According to a Pourbaix diagram (r2SCAN, with tabulated energies of ions and oxides), B₂Ru₂Th [Fddd] (pH: 7) has an aqueous decomposition free energy ΔG_pbx at −0.3 V and pH 7 of 1.41 eV atom⁻¹, a mole fraction of constituent elements other than O and H leached or evolved as gas at −0.3 V, pH 7 of 40 % and a volume ratio of oxygen-containing solid products to the parent phase at pH 7 and −0.3 V of 0.60.